Calculated properties

We ran HSE06+D3 on orthorhombic Cu2SnTeSe2 (space group No. 36) and found that its magnetic moment per atom is 0.0 μ_B/atom. We ran r2SCAN+rVV10 on Ba3TiSb3 (space group Cmce) and found that its magnetic moment per atom is 0.0 μ_B/atom. When YCrO4 (space group I41/a) is calculated with r2SCAN+U (remark: the magnetic order is undecided), the magnetic moment per atom is 0.0 μ_B/atom. When monoclinic CuAmCl6 (space group No. 12) is calculated with r2SCAN+rVV10, the magnetic moment per atom is 0.5 μ_B/atom. When monoclinic MgVF6 (space group No. 8) is calculated with DFT (PBEsol), the magnetic moment per atom is 0.1 μ_B/atom. We ran r2SCAN meta-GGA on monoclinic Sc3US6 (space group No. 11) and found that its magnetic moment per atom is 0.0 μ_B/atom. We ran DFT (PBEsol) on monoclinic V2OF5 (space group No. 5) (-3.6% biaxial strain in the (001) plane) and found that its magnetic moment per atom is 0.4 μ_B/atom. When monoclinic NaAlTi3O8 (space group No. 8) is calculated with HSE06 hybrid DFT, the magnetic moment per atom is 0.0 μ_B/atom. We ran r2SCAN+U on monoclinic RbNi2CoO6 (space group No. 12) and found that its magnetic moment per atom is 0.0 μ_B/atom. We ran r2SCAN meta-GGA on tetragonal FePt4Pd (space group No. 123) (spins up-up-down) and found that its magnetic moment per atom is 0.2 μ_B/atom. We ran HSEsol on Tl4SiS4 (space group Cc) and found that its magnetic moment per atom is 0.0 μ_B/atom. We ran r2SCAN+U on Np2PuO6 (space group Immm) and found that its magnetic moment per atom is 0.0 μ_B/atom. When orthorhombic Zr2SnSi3 (space group No. 63) is calculated with r2SCAN meta-GGA, the magnetic moment per atom is 0.0 μ_B/atom. We ran r2SCAN meta-GGA on Sc2FeRu5B2 (space group P4/mbm) and found that its magnetic moment per atom is 0.0 μ_B/atom. As measured, LaCrSb3 (Pbcm) has a saturation moment per atom of 0.324 μB (single crystal, SQUID magnetization). We ran r2SCAN+rVV10 on orthorhombic lanthanum chromium triantimonide (space group No. 57) and found that its magnetic moment per atom is 0.0 μ_B/atom. When orthorhombic TiWRe (space group No. 63) is calculated with r2SCAN+rVV10, the magnetic moment per atom is 0.0 μ_B/atom. We ran r2SCAN meta-GGA on rhombohedral La3YO6 (space group No. 148) and found that its magnetic moment per atom is 0.0 μ_B/atom. We ran HISS on the tetragonal Mg4MnSTe4(100) surface (space group No. 82) (14.7 Å film) and found that its magnetic moment per atom is 0.5 μ_B/atom. When hexagonal PdNi5 (space group No. 189) is calculated with DFT (PBEsol), the magnetic moment per atom is 0.6 μ_B/atom. We ran r2SCAN meta-GGA on orthorhombic ScTi2Pd3 (space group No. 65) and found that its magnetic moment per atom is 0.0 μ_B/atom. When tetragonal TaNbMn2Ni4 (space group No. 129) (2 + 2 superlattice) is calculated with r2SCAN meta-GGA, the magnetic moment per atom is 0.7 μ_B/atom. When tetragonal HfCo4Ge2 (space group No. 136) is calculated with r2SCAN meta-GGA, the magnetic moment per atom is 0.9 μ_B/atom. When tetragonal LaCoN (space group No. 131) is calculated with r2SCAN meta-GGA, the magnetic moment per atom is 0.0 μ_B/atom. We ran r2SCAN+U on rhombohedral MgZnMn2O6 (space group No. 146) and found that its magnetic moment per atom is 0.6 μ_B/atom. We ran r2SCAN meta-GGA on tetragonal Ca2AlRuO6 (space group No. 123) and found that its magnetic moment per atom is 0.0 μ_B/atom. When Ni3Cd (space group I4/mmm) (on the lattice of Ni3Ga) is calculated with OFR2, the magnetic moment per atom is 0.2 μ_B/atom. When tetragonal CsK2TcO4 (space group No. 121) is calculated with r2SCAN meta-GGA, the magnetic moment per atom is 0.0 μ_B/atom. We ran r2SCAN meta-GGA on tetragonal FeNi2Rh (space group No. 119) and found that its magnetic moment per atom is 1.4 μ_B/atom. When Zn2SbFe3O8 (space group R-3m) is calculated with optPBE-vdW, the magnetic moment per atom is 0.9 μ_B/atom. When Sc2CoRh5B2 (space group P4/mbm) is calculated with r2SCAN meta-GGA, the magnetic moment per atom is 0.0 μ_B/atom. We ran r2SCAN+U on orthorhombic BaCrF5 (space group No. 19) and found that its magnetic moment per atom is 0.0 μ_B/atom. When Rb2MgMnF6 (space group P4/mmm) (+1.5% biaxial strain in the (001) plane, other dimensions held) is calculated with DSH (remark: not the ground state), the magnetic moment per atom is 0.5 μ_B/atom.